Computed values

We ran DFT (r2SCAN) on Sn₃Pd₁₂V (space group P4/mmm, tetragonal) and found that its net magnetic moment μ is 0.00 μ_B/atom.
We ran DFT (r2SCAN) on PtScSi₂ (space group Pnma, orthorhombic) and found that its Sc 3d contribution to N(EF) in states per eV per Sc atom is 0.57, its Pt 5d contribution to N(EF) in states per eV per Pt atom is 0.20 and its Si 3p contribution to N(EF) in states per eV per Si atom is 0.27.
When C10H13BrN2O4 (space group P21) is calculated with r2SCAN + spin-orbit coupling, the valence-band spin splitting is 9 meV, the valence-band spin-splitting constant is 0.14 eV Å and the conduction-band spin splitting Δc is 0.00 meV.
When BiPS4 (space group Ibca) is calculated with r2SCAN+rVV10 and r2SCAN, the centre of the most intense infrared absorption band is 547 cm-1, the infrared intensity IIR of the strongest IR-active phonon is 372 km/mol, the total IR intensity is 3050 km/mol and the maximum polar-mode LO frequency ωLO is 579 cm-1.
When P3121 AlAsO4(0001) on P63/mmc WS2(0001) is calculated with r2SCAN+rVV10, the minimum atom–atom distance between film and substrate is 2.67 Å.
We ran DFT (r2SCAN) on Cu₂KSe₂ (space group I4/mmm, tetragonal) and found that its electron–phonon coupling constant λ is 0.24, its relative contribution of the three lowest phonon branches to λ is 45 %, its Tc is 0.00 K, its anisotropic superconducting transition temperature is 0.00 K, its electronic specific heat coefficient γ including electron-phonon enhancement is 7.5 mJ/(K² mol of formula units) and its spin-summed density of states at the Fermi energy is 0.51 per eV per atom.
When CdPb₂O₂Br₂ (space group C2/m, monoclinic) (at a temperature of 600 K) is calculated with r2SCAN+rVV10, the κ-weighted median phonon group velocity for transport along the least conductive direction is 1.1 km s⁻¹ and the median τph (heat carriers, lowest-κ direction) is 14 ps.
We ran r2SCAN with HSE06 band edges on S vacancy in Sc2SeS2 (space group Immm) (in the growth that favours it most) (remark: further charges may be stable) and found that its E_form (EF at midgap) is 1.00 eV.
We ran DFT (r2SCAN) on calcium hexafluoroplumbate (CaPbF₆) (space group Fm3̄m, cubic) (external pressure of 2 GPa) and found that its wavenumber of the lowest-lying optical phonon at the Brillouin zone centre (negative if imaginary) is -61.70 cm-1, its average high-frequency dielectric constant is 1.985, its long-wavelength refractive index n∞ averaged over polarisation directions is 1.409 and its signed birefringence (nε − nω) is 0.000.
When a (0001) slab of barium metatantalate (BaTa₂O₆) (space group P3̄1m, trigonal) is calculated with band alignment in G0W0 (on r2SCAN's bands) (remark: about 2.6 eV more on a face of like energy), the G0W0 ionization potential of the most stable surface is 5.85 eV and the depth of the G0W0 conduction band minimum below the vacuum level at the most stable surface is -0.79 eV.
When TiOsTl2 (space group F-43m) is calculated with PBEsol+SOC, the electronic DOS in a window of about ±0.2 eV centered on the Fermi energy is 0.808 states/eV per atom and the mean Fermi velocity ⟨vF⟩ is 2.431 10⁵ m/s.
We ran r2SCAN + spin-orbit coupling on ordered Mg₀.₅Hg₀.₅Se (space group Cm, monoclinic) and found that its depth of the split-off band below the valence-band maximum is 0.29 eV, its valence-band spin splitting is 7 meV, its valence-band spin-splitting constant is 0.33 eV Å, its conduction-band spin splitting Δc is 0.00 meV and its conduction band spin splitting parameter αc is 0.07 eV Å.
When Ga₂Ca₅P₆ (space group Pbam, orthorhombic) is calculated with r2SCAN shifted to the HSE06 gap, the a-axis refractive index at 589 nm is 3.31, the index of refraction for b-polarized light (589 nm) is 3.94 and the refractive index nc at 589 nm is 3.31.
When yttrium borate (YBO₃) (space group Cmcm, orthorhombic) is calculated with DFT (r2SCAN), the electronic contribution to the dielectric constant is 3.34, the ionic permittivity is 8.12, the n is 1.83, the birefringence magnitude is 0.017, the electronic zero-frequency reflectivity R(0) is 0.086 and the electronic dipole polarizability is 5.71 Å³ per formula unit.
When AlIr₂Mg (space group Fm3̄m, cubic) is calculated with DFT (r2SCAN), the real part of the dielectric constant at a wavelength of 633 nm is 2.8 and the imaginary part of the dielectric function at 633 nm is 11.
We ran DFT (r2SCAN) on WAl₅O₉ (space group P3̄, trigonal) and found that its net magnetic moment μ is 0.00 μ_B/atom.
When ordered Cs₀.₅Li₀.₅MgCl₃ (space group C2/c, monoclinic) is calculated with r2SCAN+rVV10, the abs(CQ) for Li is 0.034 MHz, the highest Li NQR frequency is 0.017 MHz, the Vzz at the Mg nucleus is 1.29 ×10²¹ V/m², the EFG asymmetry parameter η at the Mg site is 0.50, the abs(CQ) for Mg is 6.19 MHz and the highest Mg NQR frequency is 1.78 MHz.
We ran DFT (r2SCAN) on SnZnPt (space group F4̄3m, cubic) and found that its V/N is 19.5 Å³ per atom.
When a neutral vacant indium site (next to 4 In, 7 Mg and 1 Zn) in ordered Mg₀.₈Zn₀.₂In (space group P1̄, triclinic) (periodic cell with 30 atoms) is calculated with DFT (r2SCAN), the electronic DOS in a window of about ±0.4 eV centered on the Fermi energy is 0.365 states/eV per atom.
When AlNi₆Sc₅ (space group Immm, orthorhombic) is calculated with DFT (r2SCAN), the ⟨q_Bader⟩(Sc) is 1.49 e, the ⟨q_Bader⟩(Ni) is -1.43 e and the ⟨q_Bader⟩(Al) is 1.15 e.
We ran hybrid DFT (HSE06) on Cs₃SI (space group Cmcm, orthorhombic) and found that its calculated band gap Eg is 2.29 eV.
When bismuth antimonate (BiSbO₄) (space group P1̄, triclinic) is calculated with DFT (r2SCAN), the lattice thermal conductivity along the a axis at 300 K from the Boltzmann transport equation with r2SCAN is 2.80 W m⁻¹ K⁻¹, the κ_lat,b (300 K, BTE, r2SCAN) is 2.99 W m⁻¹ K⁻¹, the κL,c(300 K) from DFT (r2SCAN) + phonon BTE is 2.41 W m⁻¹ K⁻¹, the phonon MFP at 50% of cumulative κL at 300 K from the Boltzmann transport equation with r2SCAN is 34.6 nm, the isotope-pure κph at T = 300 K, averaged over directions (BTE, r2SCAN) is 2.70 W m⁻¹ K⁻¹ and the four-phonon contribution to the total scattering rate of heat-carrying phonons at 300 K (BTE, r2SCAN) is 8.8 %.
We ran r2SCAN with HSE06 band edges on Cu on Al's site in AgCuAl2O4 (space group P-6m2) (remark: further charges may be stable) and found that its Franck–Condon shift for hole capture at charge -1 is 0.33 eV.
When a (101̄1) slab of magnesium nitride (Mg₃N₂) (space group R3̄c, rhombohedral) (a half-occupied layer of Mg termination above N, Mg and Mg, from the bulk band edges) is calculated with DFT (r2SCAN), the surface IP is 4.63 eV.
When V2CSe2 (space group R-3m) is calculated with r2SCAN+rVV10, the largest local spin moment inside an integration sphere is 0.21 μB.
We ran DFT (r2SCAN) on GaIn₄Sr (space group Cmcm, orthorhombic) and found that its abs(CQ) for Ga is 4.82 MHz and its highest Ga NQR frequency is 2.64 MHz.
When Al₅C₃N (space group P6₃/mmc, hexagonal) is calculated with DFT (r2SCAN), the V/N is 11.1 Å³ per atom. In experiments on Al5C3N (P63mc), the volume is 11.22 Å³/atom (diffraction).
When Al and Bi on each other's sites in BiAlO3 (space group R3m) (charge: 0) is calculated with DFT (r2SCAN) (remark: ends as another defect, in which an exchanged atom lies far from the site that it was given; Another defect let the crystal relax to a form that is 3 meV per atom lower, so the crystal is unstable at 0 K, and these numbers are for the undistorted form), the total energy change on exchanging the positions of two nearby atoms is 3.67 eV.
When IrScSi (space group P6̄2m, hexagonal) is calculated with DFT (r2SCAN), the volume-normalised absorption cross-section of a small spherical particle in water over 400–700 nm is 16 μm²/μm³ and the volume-normalised absorption cross-section of a small spherical particle in water over 700–1350 nm is 4.2 μm²/μm³.
We ran DFT (r2SCAN) on MnLaSbO₆ (space group P312, trigonal) and found that its mass density is 5.75 g/cm3, its formation energy with respect to competing phases is -39 meV atom⁻¹ and its atomisation energy per atom is 5.40 eV atom⁻¹.
We ran r2SCAN+rVV10 on CdI2-type hafnium ditelluride and found that its average on-site harmonic force constant for hafnium is 112 N/m and its average on-site harmonic force constant for tellurium is 100 N/m.
We ran DFT (r2SCAN) on GaZn₃Ni₈Co₄ (space group P4/mmm, tetragonal) and found that its calculated band gap Eg is 0.00 eV.